Simulation summary

crystal; space group; case; theory; remark; result; observed
FeNi4O5; I4/m; -; r2SCAN+U; -; energy of formation -1.27 eV per atom; -
Sn3HfSe8; P2/m; Te at the Se position (site 3 of 4), substitution level 1/16; PBE; -; density of states within about 0.4 eV of the Fermi level 0.183 states/eV per atom; -
AlFeMn6Si2; I4/m; -; r2SCAN; -; net moment 0.42 μB per atom; -
GaB5N4P2; Amm2; 1 GPa; PBE+D3(BJ); doubtful: the gap is so narrow that the bands may be crossed or inverted; calculated band gap 0.09 eV; -
PON; Ima2; -; HSE06; -; energy of formation -1.20 eV per atom; PON (alloy, I-42d): formation enthalpy -371.7 kJ/mol (298 K, high-temperature solution calorimetry in sodium molybdate melt)
Sr2Cr(BO3)2; C2/m; -; r2SCAN+rVV10; the magnetic order is undecided; "largest atomic moment 3.10 μB; magnetisation 0.37 T; lead of parallel spins over the best other order 0.0 meV per magnetic atom"; -
ordered Sc0.5Al0.5N; P3m1; +0.8% (0001) biaxial strain; PBEsol; -; strain normal to the (0001) plane -1.323 %; -
CaCoGe2; Cmcm; -; PBEsol; -; energy of formation -0.51 eV per atom; -
Zn2P2Se6; P-31m; -; DD-RSH-CAM with spin-orbit coupling; -; calculated excess of the least direct gap over the band gap by DD-RSH-CAM 0.21 eV; -
BaI2; P-3m1; spin-restricted; r2SCAN+rVV10; -; "density 4.23 g/cm³; cohesive energy 3.70 eV/atom"; "BaI2 (C23, Pnma): density 5.15 g/cm³; BaI2 (Pnma): cohesive energy 244.8 kcal/mol (298 K)"
MoNbCN; P3m1; -; r2SCAN; -; resistivity at 300 K 22.0 μΩ cm; -
FeCoF6; P2/m; transition: Néel; r2SCAN+U fit to orders, Monte Carlo; -; Néel temperature by the fit to orders 558 K; -
Hf4OsIrGe2; Amm2; -; r2SCAN; -; energy of formation -0.76 eV per atom; -
SnSi3; P3m1; -0.8% biaxial strain in the (0001) plane; vdW-DF-cx; -; "energy relative to the unstrained cell 1.690 meV/atom; mean in-plane stress, positive in tension -1.427 GPa"; -
ordered ZrI1.25Br0.75; Pm; spin-restricted; HSEsol; -; energy of formation -1.22 eV per atom; -
InOCl; Pmmn; -; r2SCAN+rVV10; -; "density 4.75 g/cm³; energy above competing phases -5 meV/atom; cohesive energy 3.98 eV/atom"; density 4.64 g/cm³
InZnIO6; P42nm; -; HSE06+D3; -; "calculated least direct gap 2.69 eV; density 6.49 g/cm³; energy above competing phases 41 meV/atom"; -
MgNaPO4; I-4; -; r2SCAN+rVV10; -; net moment 0.00 μB per atom; -
LiBCl4; P-42c; -; r2SCAN+rVV10; -; "density 1.97 g/cm³; energy above competing phases 34 meV/atom; cohesive energy 3.65 eV/atom"; -
RuB2; Pmmn; -; MACE-MPA-0 (machine-learned potential); -; energy of formation -0.31 eV per atom; -
Pt4Re2Si; P4/mmm; -; LDA; -; "depth of absorption at 30.4 nm by TDDFT 13.7 nm; depth of absorption at 58.4 nm by TDDFT 5.0 nm; reflectance at 30.4 nm by TDDFT 1.38 %; reflectance at 58.4 nm by TDDFT 25.1 %"; -
YSr2SbO6; R-3; -; r2SCAN; -; "electronic permittivity 3.70; lowest optical vibration at Γ 38 cm⁻¹; highest vibration at Γ, with the longitudinal shift 757 cm⁻¹; mean frequency of the polar vibrations 108 cm⁻¹"; -
NiVF4; Cmmm; start: HSE06; spin-polarised G0W0@HSE06; -; margin from the conduction edge up to the lowest empty d level by G0W0 from HSE06 0.20 eV; -
wurtzite ZnO; -; [0001] axis strained uniaxially by -1%; HSE06@PBE; -; calculated band gap 2.60 eV; unstrained ZnO (P63mc): band gap 3.37 eV (300 K)
Li3Sb; Fm-3m; +0.8% (001) biaxial strain; r2SCAN; -; "hole mass (harmonic mean over directions) 0.296 m_e; energy relative to the unstrained cell 0.242 meV/atom; mean in-plane stress, positive in tension 0.412 GPa"; -
MnO(OH); Pmn21; -; r2SCAN+U; -; "largest atomic moment 3.32 μB; magnetisation 0.00 T; lead of parallel spins over the best other order -33 meV per magnetic atom"; -
ScYN2; C2/m; (010) slab, 6.7 Å slab; PBE; -; "mean distance to the nearest neighbour 2.131 Å; distance between the film's outermost nuclei 5.058 Å; shortest distance between two atoms 2.056 Å"; -
TlLaHf2S6; Pmc21; -; r2SCAN+rVV10; -; "lowest optical vibration at Γ 41 cm⁻¹; highest vibration at Γ, with the longitudinal shift 427 cm⁻¹"; -
HfMoCN; P3m1; -2.4% biaxial strain in the (0001) plane; PBEsol; -; "density of states within about 0.2 eV of the Fermi level 0.640 states/eV per atom; mean Fermi velocity 3.374 10⁵ m/s; energy relative to the unstrained cell 15.75 meV/atom; mean in-plane stress, positive in tension -9.980 GPa"; -
CaF2-type CoSi2; -; [001] axis strained uniaxially by +1.5%; PET-MAD-S 1.6 (machine-learned potential); -; lowest optical phonon at the zone centre (negative if imaginary) 287.4 cm⁻¹; -
MgBiO2I; P4mm; -; PBE; -; net moment 0.00 μB per atom; -
NaLaO2; I41/amd; -; r2SCAN; -; volume 16.4 Å³ per atom; -